Calculated properties

Within r²SCAN, MnVGe (Pnma, #62) is found to have a magnetic moment of 0.67 μB per atom.

Within r²SCAN+U, OsCoBaO6 (P312, #149) is found to have a magnetic moment of 0.00 μB per atom.

Within r²SCAN, Zr3Ag2OF12 (R-3m, #166) is found to have a mean Bader charge (Ag) of 0.85 e, a mean Bader charge (Zr) of 2.86 e, a mean Bader charge (O) of -1.28 e and a mean Bader charge (F) of -0.75 e.

Within HSE06, 1T-PdTe2 is found to have a volume of 24.9 Å³ per atom. Experiment gives PdTe2 (P-3m1) a volume of 23.90 Å³/atom (113 K, diffraction).

Sr10CoFe4Mo5O30 (P1) was studied in r²SCAN+U, where its hole mass (along a) equals 1.1 m_e and its hole mass (at 10° from [1−1−1]) equals 33 m_e.

SnNi (P6_3/mmc, #194) was studied in PBEsol (remark: without LO-TO splitting), where its highest zone-center phonon equals 262 cm⁻¹.

An oxygen monovacancy (V_O) in Ruddlesden-Popper TiSr2O4 (Wyckoff 4e, x = 0, y = 0, z = 0.16) was studied in DD-RSH-CAM (remark: further charges may be stable), where its transition level above valence band (+2/0) equals 4.35 eV and its transition level below conduction band (+2/0) equals 0.48 eV.

Zn23Y6 (111) (Fm-3m, #225) (terminated by Zn over 3 Zn and, on the other side, terminated by 3 Zn over 3 Y) was studied in r²SCAN, where its mean surface energy equals 1.36 J/m² and its mean tensile surface stress averaged over directions equals 1.1 N/m.

Substitutional arsenic on the phosphorus site (As_P) in RhSbP (P2_1/c, #14) (at the allowed chemical potentials that minimize its formation energy) was studied in r²SCAN with HSE06 band edges, where its formation energy with Fermi level at valence band top (charge 0) equals 0.11 eV.

Cu3NiTi2 (Fddd, #70) was studied in r²SCAN, where its plasma frequency equals 2.23 eV, its rms Fermi velocity equals 3.14 ×10⁵ m/s, its resistivity times mean free path equals 35.8 ×10⁻¹⁶ Ω m², its lowest plasma frequency equals 1.66 eV, its highest plasma frequency equals 2.62 eV and its resistivity times mean free path along best axis equals 31.2 ×10⁻¹⁶ Ω m².

amorphous Hf–Ti–Si–O (19.3 at.% Hf, 11 at.% Ti, 3 at.% Si and 66.7 at.% O) was studied in r²SCAN (remark: a learned potential made the glass), where its static dielectric constant equals 20.213.

Within r²SCAN+rVV10, CaTlRbBr6 (P-31c, #163) is found to have a volume of 37.0 Å³ per atom.

ZnMgLa2Se5 (100) (Cmc2_1, #36) (terminated by ZnMgLa2Se5 over ZnMgLa2Se5, from the bulk band edges) was studied in r²SCAN, where its surface electron affinity equals 3.35 eV.

Au5Ta (C2/m, #12) (at 9 gigapascals) was studied in EAM (force field) (remark: doubtful: it relaxed to a cell whose proportions differ from the given one's by over 8%), where its lowest optical phonon at the zone centre (negative if imaginary) equals 34.99 cm⁻¹.

Zn2Pd2Ti3 (R-3m, #166) was studied in r²SCAN, where its electrons per atom (filled shells, Ti 3d) equals 3.0, its band centre from the Fermi level (filled shells, Ti 3d) equals -1.59 eV, its electrons per atom (filled shells, Pd 4d) equals 9.3, its band centre from the Fermi level (filled shells, Pd 4d) equals -3.75 eV, its electrons per atom (filled shells, Zn 3d) equals 9.9 and its band centre from the Fermi level (filled shells, Zn 3d) equals -7.36 eV.

PtNaAtO6 (P312, #149) was studied in r²SCAN, where its electron density of states mass equals 1.3 m_e, its effective density of conduction states at 300 K equals 3.8e+19 per cm³, its distance to the next conduction band equals 2.31 eV, its hole mass equals 3.1 m_e, its hole density of states mass equals 9.1 m_e and its effective density of valence states at 300 K equals 6.9e+20 per cm³.

Within r²SCAN, the (110) surface of Cr2As (P4/nmm) (ending in half a plane of Cr over CrAs) is found to have a tensile surface stress averaged over directions of 0.7 N/m.

Substitutional carbon on the oxygen site (C_O) in Ti4Ag2O9 (C2/m, #12) (4i site at (0.48, 0, 0.14)) was studied in r²SCAN with HSE06 band edges, where its zero phonon line (electron capture at charge +4) equals 1.69 eV, its relaxation energy (electron capture at charge +4) equals 0.62 eV, its mean phonon energy (electron capture at charge +4) equals 38 meV and its emission width at 300 K (electron capture at charge +4) equals 0.46 eV.

Within r²SCAN+rVV10, GaTeCl (Pnnm) (at 300 K) is found to have a lattice thermal conductivity within one 100 nm grain (a) of 1.7 W/(m K), a lattice thermal conductivity within one 100 nm grain (b) of 0.45 W/(m K) and a lattice thermal conductivity within one 100 nm grain (c) of 2.5 W/(m K).

Within r²SCAN with HSE06 band edges, hydrogen at an interstitial site (H_i) in CdMg2O3 (P-3m1, #164) (at the allowed chemical potentials that minimize its formation energy) is found to have a formation energy with Fermi level at valence band top (charge +1) of -1.02 eV, a formation energy with Fermi level at valence band top (charge 0) of 2.60 eV and a formation energy with Fermi level at valence band top (charge -1) of 6.57 eV.

ZrCaO3 (R-3c, #167) was studied in r²SCAN + SOC, where its valence spin splitting equals 0.00 meV, its valence spin splitting coefficient α equals 0.00 eV Å, its conduction spin splitting equals 0.00 meV and its conduction spin splitting coefficient α equals 0.00 eV Å.

Within r²SCAN, CsAsOF4 (P2_1/c, #14) is found to have an electron Frohlich coupling of 5.87 and a mean longitudinal polar phonon of 28 meV.

NiZr6S2 (P-62m, #189) was studied in r²SCAN, where its field gradient Vzz (Ni) equals 2.34 ×10²¹ V/m², its field gradient's asymmetry (Ni) equals 0.00, its quadrupole coupling size (Ni) equals 9.15 MHz, its highest NQR line (Ni) equals 4.58 MHz, its field gradient Vzz (S) equals -1.54 ×10²¹ V/m² and its field gradient's asymmetry (S) equals 0.00.

Substitutional sulfur on the oxygen site (S_O) in molybdite (MoO3) (4c (0.23, 0.25, 0.03)) was studied in HSE06 (remark: further charges may be stable), where its zero phonon line (hole capture at charge +3) equals 1.81 eV and its mean phonon energy (hole capture at charge +3) equals 101 meV.